Calculated properties

Calculations on tetragonal MgZrNi2Bi2 intermetallic (No. 122) with r2SCAN meta-GGA yield a maximum polar-mode LO frequency ωLO of 242 cm⁻¹. Calculations on monoclinic BaVO3 (barium vanadium oxide) (No. 8) with r²SCAN+U yield an electron effective mass m* of 1.40 m0. Calculations on tetragonal ZrNbAu2Ge4 (zirconium niobium gold germanide) (No. 99) with r2SCAN meta-GGA yield a CIE 1976 lightness of 81, a CIELAB a* of 0.00, a b* value of 4 and a C* of 4. With r2SCAN meta-GGA, we obtain for hexagonal Ta4AuGaC2 (tantalum gold gallium carbide) (No. 187) a reflectance dip wavelength of 420 nm and a reflectance at the dip minimum of 44 %. When BaSnGe3O9 (P-6c2) is measured, the volume is 15.04 Å³/atom (diffraction). Calculations on hexagonal BaSnGe3O9 (No. 188) with r2SCAN meta-GGA yield a mean atomic volume of 15.3 Å³/atom. Calculations on cubic RbNbBr6 (rubidium niobium bromide) (No. 216) with r²SCAN+rVV10 yield an average Bader volume per Rb atom of 28.4 Å3, an average Bader volume per Nb atom of 12.0 Å3 and an average Bader volume per Br atom of 37.2 Å3. When NbClF8 (Pcca) is measured, the volume is 15.18 Å³/atom (diffraction). With r²SCAN+rVV10, we obtain for orthorhombic NbClF8 (No. 54) a mean atomic volume of 14.4 Å³/atom. With r²SCAN+rVV10, we obtain for Fm-3m YSe(100) on I-43m Li3NbO4(100) (remark: this method failed a lab check: work of separation) a work of separation per unit area of 0.77 J/m^2. With HSE06 hybrid DFT, we obtain for a pair made of a substitutional nitrogen impurity at the oxygen site and a substitutional zirconium impurity at the scandium site in cubic Sc2O3 (remark: N_O–Zr_Sc(+5) has rearranged away from the named sites; N_O–Zr_Sc(+5) may not be converged) an E_bind (N(O)^•••• + Zr(Sc)^• -> (N(O)-Zr(Sc))^•••••, positive means attraction) of -1.20 eV. Calculations on a substitutional bromine impurity at the sulfur site in tetragonal PtS (platinum sulfide) (No. 84) with r²SCAN with HSE06 band edges yield an E(0/+) - E_VBM of 1.21 eV and an E_CBM - E(0/+) of 0.04 eV. Calculations on α-HC(NH2)2SnI3 (No. 38) with r²SCAN shifted to the HSE06 gap + SOC yield a refractive index na at 589 nm of 2.99, a refractive index at 589 nm for light polarized along b of 2.94 and a RI at 589 nm (along c) of 2.87. With r2SCAN meta-GGA, we obtain for tetragonal ThAgPO (No. 129) (at a temperature of 600 K) (remark: These force constants put the top of the spectrum at 499 cm⁻¹, where frozen waves give 563, so the fit is doubtful) a percentage ratio of third-order to harmonic forces under classical thermal sampling of 21, a percentage contribution of four-phonon processes to the scattering of heat-carrying phonons of 24 and a percentage contribution of tunneling to thermal conductivity of 9.